Within RPBE, the (310) surface of Pd6Au2Al in C2/m is found to have a non-dissociative O₂ adsorption energy with the RPBE functional of -0.65 eV.
NiFe(PO₄)₂ in R3 was studied in r2SCAN+U, where its calculated smallest direct band-gap energy E_g,dir equals 0.30 eV.
Mg₄PdGa₃ in Pmm2 was studied in r2SCAN meta-GGA, where its ρ × λ (worst axis) equals 31.0 ×10⁻¹⁶ Ω m².
Y₂AuB₂ in Cmmm was studied in r2SCAN meta-GGA, where its unscreened plasma frequency equals 5.42 eV, its √⟨v_F²⟩ equals 5.50 ×10⁵ m/s, its ρλ equals 10.1 ×10⁻¹⁶ Ω m², its minimum unscreened plasma frequency equals 4.21 eV, its maximum plasma frequency equals 6.92 eV and its ρ × λ (best axis) equals 6.44 ×10⁻¹⁶ Ω m².
Hf2PS2 in R-3m was studied in r2SCAN+rVV10, where its calculated band-gap energy equals 0.00 eV.
Within r2SCAN with HSE06 band edges, an O vacancy defect in perovskite SrBiO₃ (Wyckoff position 4e at (0.23, 0.69, 0.45), chemical potentials fixed by the host's decomposition products) (remark: further charges may be stable) is found to have a formation energy (E_F = E_g/2) of 1.08 eV.
Within r2SCAN meta-GGA, Ca₅Sn₃F in I4/mcm is found to have a ρ × λ (worst axis) of 69.9 ×10⁻¹⁶ Ω m² and a charge-current spin polarization P_j of -32 %.
Bi₃TaO₇ in P-1 was studied in r2SCAN meta-GGA, where its cell volume per atom equals 14.9 Å³ per atom.
layered perovskite dipotassium nickel tetrafluoride was studied in DFT-LDA (remark: not the ground state), where its cell volume per atom equals 13.8 Å³ per atom. Measurements on it find a volume of 14.99 Å³/atom (diffraction).
Within r2SCAN+rVV10, C₁₁H₁₅N₃O₃ in P-1 is found to have an average Bader volume of C of 8.5 Å^3, an average Bader volume of H of 5.8 Å^3, an average Bader volume of O of 17.0 Å^3 and an average Bader volume of N of 15.7 Å^3.
Within r2SCAN+rVV10, the (001) surface of fibrous red elemental phosphorus in P-1 (top layer P, then 3 P, from the bulk band edges) is found to have a surface ionization energy of 5.77 eV.
Within isotropic Eliashberg theory in r2SCAN, Sr2Pt2Au in Immm is found to have a T_c obtained from the isotropic Eliashberg equations with the r²SCAN functional of 0.0 K.
Within r2SCAN meta-GGA, BaCuMgF₇ in P2₁/c (T = 300 K) is found to have a frequency ω at which the normalized cumulative κ_L of 100 nm grains reaches 50% of 49 cm^-1 and a frequency ω at which the normalized cumulative κ_L of 100 nm grains reaches 90% of 202 cm^-1.
P4₂/mnm MgF₂(100) on Im-3m Ta(100) was studied in r2SCAN+rVV10 (remark: this method missed its lab check), where its film material's bulk static relative permittivity normal to the interface equals 5.29 and its bulk ε_∞ of the film material along the surface normal equals 1.96.
Ti₆NiRh₅ in Immm was studied in r2SCAN meta-GGA, where its ρ × λ (worst axis) equals 15.7 ×10⁻¹⁶ Ω m².
A F-for-O substitution in Lu₄Zr₃O₁₂ in P1 (lattice site 1a (0.07 0.6 0.9), growth environment most favourable for its incorporation) was studied in r2SCAN with HSE06 band edges, where its ΔE_f(q = +1) with the Fermi energy at the VBM equals -3.96 eV, its ΔE_f(q = 0) with the Fermi energy at the VBM equals 0.66 eV and its ΔE_f(q = -1) with the Fermi energy at the VBM equals 6.01 eV.